[r2SCAN+rVV10] Hg3Te2Se [Cc, no. 9]: formation energy = -0.18 eV per atom
[r2SCAN] ReRh2Ir [P63/mmc, no. 194]: formation energy = -0.10 eV per atom
[r2SCAN] CeSiO4 [I41/amd]: formation energy = -3.35 eV per atom [lab value: formation enthalpy -1972 kJ/mol (powder, 298 K, oxide melt solution calorimetry)]
[HSE06] BaBe2P2 [I4/mmm, no. 139]: formation energy = -0.83 eV per atom
[r2SCAN+D4] (SeS7)2(I2) [C2/m, no. 12]: formation energy = 0.04 eV per atom
[r2SCAN] Na2FeHfS4 [I-4, no. 82]: formation energy = -1.25 eV per atom
[r2SCAN+rVV10] LuSBr [P4/nmm, no. 129]: formation energy = -2.04 eV per atom
[PET-OMAD-S (machine-learned potential)] TiNbN2 [P4/mmm]: formation energy = -1.56 eV per atom